First-principles data

crystal & space group & case & experiment & functional & remark & result \\
\hline
gray tin (elemental tin) & - & biaxially strained by +0.8% in the (110) plane & unstrained Sn (Fd-3m): volume 34.19 Å³/atom (diffraction) & DFT (PBEsol) & - & volume 35.3 Å³/atom \\
AlB2-type MgB2 & P6/mmm & +1.6% uniaxial strain along [0001] & unstrained MgB2 (P6/mmm): resistivity 16 μΩ cm (single crystal, 270 K, approximate), resistivity 14.4 μΩ cm (polycrystal, 300 K, fully dense, minor MgO, four-probe), electron–phonon coupling constant 0.9 (by McMillan's formula, from measured Tc and average phonon energy, mu* = 0.1 assumed) & DFT (PBEsol) & doubtful & resistivity from phonons at 300 K (in the basal plane) 6.330 μΩ cm; resistivity from phonons at 300 K (along c) 6.300 μΩ cm; electron-phonon coupling constant λ 0.612 \\
Li2HfS3 & C2/m & - & - & HSE06 hybrid DFT & - & calculated least direct gap 2.59 eV \\
CrVO4-type aluminum orthophosphate & - & - & AlPO4 (phase not stated): formation enthalpy -1733 kJ/mol (298 K) & HSE06 hybrid DFT & - & energy of formation -2.69 eV/atom \\
hexagonal B2 La1 Ni3 & P6/mmm, no. 191 & - & - & r2SCAN meta-GGA & - & energy of formation -0.31 eV/atom \\
tetragonal Al2 B1 Ga1 N4 & I-4, no. 82 & - & - & PBE0@PBE & - & calculated band gap 4.98 eV \\
rocksalt zinc(II) oxide & Fm-3m, no. 225 & - & ZnO (wurtzite, P63mc): electron mass 0.24 m_e & DFT-LDA & - & mean electron mass 0.21 m_e \\
WMoSe3Te & P2/m & - & - & DFT (PBE) & - & hole mass (harmonic mean over directions) 1.089 m_e \\
L12 YPt3 & - & - & - & r2SCAN meta-GGA & - & lowest optical phonon at the zone centre (negative if imaginary) 118.3 cm⁻¹; electron-phonon coupling constant λ 0.277; electrons' mean free path at 300 K 11.40 nm \\
NaHg2ScO4 & C2/m & - & - & r2SCAN meta-GGA & - & net moment 0.00 μB/atom \\
chalcopyrite LiGaTe2 & I-42d & - & - & r2SCAN+rVV10 & - & bulk modulus 31 GPa \\
tetragonal Hg1 Na2 O2 & I4/mmm, no. 139 & - & - & G0W0 with spin-orbit coupling & - & calculated band gap 3.33 eV \\